Computed values

We ran r2SCAN on orthorhombic Au2Zn3Ga (space group Pmc2_1, No. 26) and found that its energy above the convex hull is 50 meV per atom, its cohesive energy (E_coh) is 2.51 eV per atom, its density of states at the Fermi level is 0.27 per eV per atom, its bare linear specific-heat coefficient γ_b is 3.78 mJ/(mol K²), its volumetric mass density is 11.16 g/cm^3 and its ΔE_f with SOC is -0.169 eV per atom.
When tetragonal TaPd5Al (space group P4/mmm, No. 123) is calculated with r2SCAN, the energy above the convex hull is 52 meV per atom, the cohesive energy (E_coh) is 5.16 eV per atom, the density of states at the Fermi level is 0.32 per eV per atom, the bare linear specific-heat coefficient γ_b is 5.39 mJ/(mol K²), the volumetric mass density is 11.31 g/cm^3 and the ΔE_f with SOC is -0.577 eV per atom.
We ran r2SCAN on hexagonal NiAuSe2 (space group P6_3/mmc, No. 194) and found that its energy above the convex hull is 20 meV per atom, its cohesive energy (E_coh) is 3.52 eV per atom, its density of states at the Fermi level is 0.30 per eV per atom, its bare linear specific-heat coefficient γ_b is 2.80 mJ/(mol K²), its volumetric mass density is 8.40 g/cm^3 and its ΔE_f with SOC is -0.228 eV per atom.
When FeSi (cubic B20, P213) is measured, the band gap is 0.07 eV (single crystal, infrared reflectivity). When FeSi (cubic, P213) is measured, the Sommerfeld coefficient is 5.1 mJ/(mol K²) (linear term below 0.1 K, from defect-induced carriers). When monoclinic FeSi (space group P2_1/c, No. 14) (double counting: fixed, bands: pbesol, kelvin: 600) is calculated with PBEsol+DMFT at 600 K with a fixed double counting, paramagnetic, the paramagnetic DMFT band gap is 0.0 eV, the m*/m_DFT from DMFT is 1.70, the γ per formula unit (DMFT) is 11.3 mJ/(mol K²), the largest long-lived local moment along one axis in paramagnetic DMFT is 0.50 Bohr magnetons and the maximum DMFT instantaneous local moment √⟨m_z²⟩ is 1.70 Bohr magnetons.
When orthorhombic ScAuSi (space group Pnma, No. 62) is calculated with r2SCAN, the energy above the convex hull is 17 meV per atom, the cohesive energy (E_coh) is 4.83 eV per atom, the density of states at the Fermi level is 0.18 per eV per atom, the bare linear specific-heat coefficient γ_b is 1.26 mJ/(mol K²), the volumetric mass density is 8.60 g/cm^3 and the ΔE_f with SOC is -0.813 eV per atom.
We ran r²SCAN+rVV10 on amorphous boron calcium silicon oxynitride (B0.62Ca0.21Si0.17O0.868N0.408) (remark: a learned potential made the glass) and found that its vibrational contribution to the entropy at 300 K is 1.59 k_B per atom and its ZPVE is 116 meV per atom.
We ran r²SCAN+rVV10 on a-Hf0.56Sc0.44O1.78 (remark: a learned potential made the glass) and found that its vibrational contribution to the entropy at 300 K is 2.31 k_B per atom and its ZPVE is 68.1 meV per atom.
We ran PBEsol+DMFT on tetragonal Co5Al4 (space group I4/mmm, No. 139) (biaxially strained by -3% in the (001) plane) and found that its coefficient of the T-linear term in the electronic heat capacity is 42.246 mJ/(mol K²).
When tetragonal Ni5Zn2Sn (space group I4/mmm, No. 139) is calculated with r²SCAN, harmonic, at constant volume, the harmonic heat capacity C_V at 298 K (r2SCAN) is 187.2 J/(mol K).
We ran r2SCAN on Pt3Cu3Zn2 (space group Pmmm) and found that its energy above the convex hull is 27 meV per atom, its cohesive energy (E_coh) is 4.33 eV per atom, its density of states at the Fermi level is 0.26 per eV per atom, its bare linear specific-heat coefficient γ_b is 4.88 mJ/(mol K²), its volumetric mass density is 14.04 g/cm^3 and its ΔE_f with SOC is -0.349 eV per atom.
We ran r²SCAN, harmonic, at constant volume on triclinic ZnHf2Zr3Ta2O16 (space group P1, No. 1) (element: Zn) and found that its harmonic heat capacity C_V at 298 K (r2SCAN) is 451 J/(mol K).
We ran r²SCAN+rVV10, harmonic, at constant volume on monoclinic K3ScTe3 (space group C2/m, No. 12) and found that its harmonic heat capacity C_V at 298 K (r2SCAN) is 169.4 J/(mol K).
We ran r2SCAN on tetragonal YCo4As2 (space group P4_2/mnm, No. 136) and found that its energy above the convex hull is 107 meV per atom, its cohesive energy (E_coh) is 4.58 eV per atom, its density of states at the Fermi level is 0.62 per eV per atom, its bare linear specific-heat coefficient γ_b is 10.29 mJ/(mol K²) and its volumetric mass density is 7.94 g/cm^3.
We ran PBEsol+DMFT on tetragonal Co3Al4 (space group I4/mmm, No. 139) (biaxially strained by -0.75% in the (001) plane) and found that its coefficient of the T-linear term in the electronic heat capacity is 42.749 mJ/(mol K²).
When orthorhombic SrPtGa2Si (space group Imm2, No. 44) is calculated with r2SCAN, the energy above the convex hull is 78 meV per atom, the cohesive energy (E_coh) is 4.23 eV per atom, the density of states at the Fermi level is 0.32 per eV per atom, the bare linear specific-heat coefficient γ_b is 3.75 mJ/(mol K²), the volumetric mass density is 7.75 g/cm^3 and the ΔE_f with SOC is -0.650 eV per atom.
In the lab, WSi2 (tetragonal, I4/mmm) shows a standard entropy of 64 J/(mol K) (298 K). When hexagonal WSi2 (space group P6_222, No. 180) is calculated with r2SCAN, the vibrational entropy at 50 K is 2.7 J/(mol K), the vibrational entropy at 100 K is 13.8 J/(mol K), the vibrational entropy at 200 K is 42.0 J/(mol K), the vibrational entropy at 298 K is 65.7 J/(mol K), the vibrational entropy at 600 K is 113.4 J/(mol K) and the vibrational entropy at 1000 K is 150.9 J/(mol K).
When tetragonal MgCu4Zn8 (space group I4/m, No. 87) is calculated with r2SCAN, the energy above the convex hull is 67 meV per atom, the cohesive energy (E_coh) is 2.31 eV per atom, the density of states at the Fermi level is 0.23 per eV per atom, the bare linear specific-heat coefficient γ_b is 7.0 mJ/(mol K²) and the volumetric mass density is 7.62 g/cm^3.
When rhombohedral PbHf(BO3)2 (space group R-3, No. 148) is calculated with r²SCAN, harmonic, at constant volume, the harmonic heat capacity C_V at 298 K (r2SCAN) is 165 J/(mol K).
We ran r2SCAN on Ca2CuGa3Al4 (space group P-4m2) and found that its energy above the convex hull is 47 meV per atom, its cohesive energy (E_coh) is 3.46 eV per atom, its density of states at the Fermi level is 0.23 per eV per atom, its bare linear specific-heat coefficient γ_b is 5.5 mJ/(mol K²) and its volumetric mass density is 3.98 g/cm^3.
We ran PET-MAD, harmonic, at constant volume, on a structure that the potential relaxed and DFT didn't on orthorhombic Ag2PtZrO5 (space group Pnma, No. 62) and found that its constant-volume heat capacity C_V at 298 K (MLIP, harmonic approximation) is 180.0 J/(mol K).
When cubic YTiIrZn (space group F-43m, No. 216) (lattice parameters set to YScIrZn values) is calculated with PBEsol+DMFT, the coefficient of the T-linear term in the electronic heat capacity is 9.776 mJ/(mol K²).
We ran r2SCAN on rhombohedral SrIrPd2Ga4 (space group R-3m, No. 166) and found that its energy above the convex hull is 100 meV per atom, its cohesive energy (E_coh) is 4.14 eV per atom, its density of states at the Fermi level is 0.46 per eV per atom, its bare linear specific-heat coefficient γ_b is 8.64 mJ/(mol K²), its volumetric mass density is 8.67 g/cm^3 and its ΔE_f with SOC is -0.571 eV per atom.
When rhombohedral MnCo2Zn2 (space group R-3m, No. 166) is calculated with r2SCAN, the energy above the convex hull is 52 meV per atom, the cohesive energy (E_coh) is 3.19 eV per atom, the density of states at the Fermi level is 0.48 per eV per atom, the bare linear specific-heat coefficient γ_b is 5.65 mJ/(mol K²) and the volumetric mass density is 8.24 g/cm^3.
As measured, SrMoO3 (Imma) has a Sommerfeld coefficient of 7.9 mJ/(mol K²) (roughly, from the heat capacity, on single crystals). We ran PBEsol+DMFT on tetragonal SrMoO3 and found that its coefficient of the T-linear term in the electronic heat capacity is 6.125 mJ/(mol K²).
When cubic LiFe3C (space group Pm-3m, No. 221) is calculated with PBEsol+DMFT, the coefficient of the T-linear term in the electronic heat capacity is 81.45 mJ/(mol K²).
We ran PBEsol+DMFT on tetragonal MgTaRh2 (space group P4/mmm, No. 123) and found that its coefficient of the T-linear term in the electronic heat capacity is 7.748 mJ/(mol K²).
In experiments on V0.5Ti0.5 (alloy, bcc, Im-3m), the Sommerfeld coefficient is 10.8 mJ/(mol K²) (normal state). When tetragonal TiV (space group P4/nmm, No. 129) is calculated with r2SCAN, the energy above the convex hull is 44 meV per atom, the cohesive energy (E_coh) is 4.65 eV per atom, the density of states at the Fermi level is 1.49 per eV per atom, the bare linear specific-heat coefficient γ_b is 7.04 mJ/(mol K²) and the volumetric mass density is 5.18 g/cm^3.
We ran PBEsol+DMFT on hexagonal Fe3GaSi2 (space group P6/mmm, No. 191) (biaxially strained by +1.6% in the (0001) plane) and found that its coefficient of the T-linear term in the electronic heat capacity is 98.28 mJ/(mol K²).
We ran r2SCAN on cubic Ti2Fe21B6 (space group Fm-3m, No. 225) and found that its energy above the convex hull is 75 meV per atom, its cohesive energy (E_coh) is 5.19 eV per atom, its density of states at the Fermi level is 0.63 per eV per atom, its bare linear specific-heat coefficient γ_b is 42.9 mJ/(mol K²) and its volumetric mass density is 7.20 g/cm^3.
We ran r2SCAN on V2CoPt3 (space group Cmmm) and found that its energy above the convex hull is 56 meV per atom, its cohesive energy (E_coh) is 5.66 eV per atom, its density of states at the Fermi level is 0.72 per eV per atom, its bare linear specific-heat coefficient γ_b is 10.14 mJ/(mol K²), its volumetric mass density is 14.74 g/cm^3 and its ΔE_f with SOC is -0.470 eV per atom.
We ran PBEsol+DMFT on tetragonal Zr2MoMg (space group P4/mmm, No. 123) and found that its coefficient of the T-linear term in the electronic heat capacity is 8.884 mJ/(mol K²).
When tetragonal LuOs2Si2 (space group I4/mmm, No. 139) is calculated with PBEsol, the isotropically averaged linear thermal expansion coefficient (TEC) at 300 K is 6.222 10⁻⁶/K, the average Grüneisen parameter at 300 K is 1.556, the C_p(300 K) is 113.00 J/(mol K) and the entropy S at T = 298.15 K is 151.35 J/(mol K).